Simulation summary

According to GGA-PBEsol, delafossite copper scandium oxide (space group R-3m) (remark: doubtful) has a directional harmonic mean hole mass ⟨1/mh*⟩⁻¹ of 0.876 m_e.

According to PET-MAD-S 1.6 (machine-learned potential), AlB2-type NbB2 (space group P6/mmm) has an average volume per atom of 9.3 Å³ per atom.

Experiment gives unstrained AgMg (Pm-3m) a volume of 17.64 Å³/atom (diffraction). At the PET-MAD-S 1.6 (machine-learned potential) level, β′-AgMg (+1.5% (001) biaxial strain) shows an average volume per atom of 18.1 Å³ per atom.

According to HSE, ScLiCs2Sb2 (space group P-4m2) has a calculated Eg of 1.85 eV.

According to r²SCAN, NiHfP (space group I41md) has an enthalpy of formation of -1.15 eV atom⁻¹.

At the r²SCAN level, CsTl7Te4O12 (space group P1) shows an ion-clamped dielectric constant (r²SCAN) of 4.82.

According to r²SCAN, Ir2Mo2C (space group R-3m) has an absorption length at 30.4 nm (TDDFT) of 8.9 nm, an absorption length at 58.4 nm (TDDFT) of 4.2 nm, a reflectivity at 30.4 nm (TDDFT) of 2.2 % and a reflectivity at 58.4 nm (TDDFT) of 35.3 %.

At the HSE level, ZrCO3F2 (space group Cmm2) shows a calculated minimum direct band gap of 5.25 eV and a density ρ of 3.15 g cm⁻³.

At the HSE level, PdCuTlSe5 (space group P21/m) shows a calculated Eg of 1.37 eV.

Experiment gives NiLuSb (F-43m) a volume of 20.04 Å³/atom (diffraction). At the PET-OMat-S (machine-learned potential) level, half-Heusler NiLuSb shows an average volume per atom of 20.4 Å³ per atom.

When NiS2 (Pa-3) is measured, the formation enthalpy is -131.38 kJ/mol (298 K). According to GGA-PBE, pyrite-type NiS2 (space group Pa-3) has an enthalpy of formation of -0.25 eV atom⁻¹.

Experimentally, WO3 (P21/c) has a density of 7.16 g/cm³ (specific gravity) and a cohesive energy of 2439.8 kJ/mol (atomisation enthalpy at 298 K). At the GGA-PBE level, h-tungstic oxide (space group P6/mmm) shows a density ρ of 6.29 g cm⁻³, an energy relative to competing phases of 39 meV/atom and a cohesive energy of 6.57 eV atom⁻¹.